zircon-type lutetium orthovanadate [I41/amd, tetragonal], +1.2% uniaxial strain along [001]
functional: DFT (r2SCAN)
volume: 12.8 Å³/atom
expt.: unstrained LuVO4 (I41/amd): volume 12.80 Å³/atom (298 K, diffraction)